## intermetallic RhAuAl₂ [Cm]
r2SCAN results
reflectivity for light of wavelength 450 nm: 48 %
reflectivity for light of wavelength 550 nm: 48 %
reflectivity for light of wavelength 633 nm: 51 %
reflectivity for light of wavelength 650 nm: 51 %

## FInO₃Se [P1̄]
r2SCAN results
1D u_rms(In) at 0 K: 0.035 Å
1D u_rms(Se) at 0 K: 0.040 Å
1D u_rms(O) at 0 K: 0.064 Å
1D u_rms(F) at 0 K: 0.070 Å

## Na2MnP5O15 [P21/m]
r2SCAN+U results
ΔE_hull: 0.0 meV/atom
crystallographic density D_x: 2.74 g/cm3

## Ca2TeS [P63/mmc]
r2SCAN+rVV10 results
B/G ratio: 1.49
longitudinal acoustic velocity: 5.14 km s⁻¹
v_t: 3.06 km s⁻¹
average sound velocity: 3.39 km s⁻¹
Debye temperature (Θ_D): 335 K
minimum lattice thermal conductivity: 0.69 W m⁻¹ K⁻¹

## Ga₃InMg₄Sb₄Se₄ [Pm]
HSE06 results
calculated band gap E_g: 1.0 eV

## K2RaSnTe4 [I-42m]
r2SCAN+rVV10 shifted to the HSE06 gap results
calculated offset of the absorption onset above the band gap: 0.72 eV
direct absorption edge (α = 10 μm⁻¹): 2.55 eV
optical absorption coefficient for vertical transitions at a wavelength of 589 nm: 0.35 per μm
ideal solar cell efficiency for a 0.5 μm thick absorber with direct absorption only: 12.8 %

## C₈H₇BrO₂Ru [P1̄], 4 GPa
vdW-DF2 results
average volume per atom: 10 Å³ per atom
experiment: C8H7BrO2Ru (P-1) at ambient pressure: volume 12.71 Å³/atom (298 K, diffraction)

## Ba3Bi2F [Cmcm]
r2SCAN+rVV10 results
shear modulus G: 18.4 GPa
tensile modulus: 46.6 GPa
Poisson's ratio: 0.27
crystallographic density D_x: 6.60 g/cm3
bulk modulus under hydrostatic loading: 33.8 GPa

## rubidium silver thorium oxide Rb₂Ag₂ThO₄ [C2/m]
DD-r2SCANH results
calculated minimum direct band gap: 4.610 eV

## beryllium telluride BeTe [F4̄3m], Hᵢ
HSE06 results
(+1/-1) level relative to the valence band maximum: 0.94 eV
(+1/-1) level's depth below the conduction band minimum: 1.75 eV

## C₁₀H₁₉NO₆ [P1]
r2SCAN+rVV10 results
elastic stiffness constant C44: 10.5 GPa
elastic stiffness constant C55: 8.1 GPa
elastic stiffness constant C66: 8.2 GPa
elastic stiffness constant C14: 4.8 GPa
elastic stiffness constant C15: 0.7 GPa
elastic stiffness constant C16: 2.7 GPa

## Hf2IrGe [P21/m], (100) surface
r2SCAN results
surface energy σ: 1.8 J/m2

## YWN3 [Cmcm], neutral W vacancy, 30-atom cell
r2SCAN results
average outward breathing displacement of the defect's nearest neighbours: 0.196 Å
max. displacement of host atoms: 0.274 Å

## BaAgTeF [P4/nmm], Ba 3d core level, reference: barium, in space group 229
r2SCAN results
electron binding energy with the valence band edge E_v taken as zero: 780.19 eV
core-level shift: -0.31 eV
initial-state term of the binding energy shift ΔE_B: -1.86 eV
core-level shift due to final-state effects: 1.56 eV

## calcium scandium gallium sulfide Ca₂ScGaS₅ [Cmc2₁]
r2SCAN results
elastic stiffness constant C11: 136 GPa
elastic stiffness constant C12: 29.6 GPa
elastic stiffness constant C13: 26.4 GPa
elastic stiffness constant C22: 85.5 GPa
elastic stiffness constant C23: 46.5 GPa
elastic stiffness constant C33: 72.7 GPa

## intermetallic BaSr [P6̄m2]
r2SCAN results
remark: doubtful
phonon-limited basal-plane resistivity at 300 K: 100.1 μΩ-cm
phonon-induced electrical resistivity in the c direction at 300 K: 72.90 μΩ-cm
λ_e-ph: 0.334
mean free path of electrons at 300 K: 5.167 nm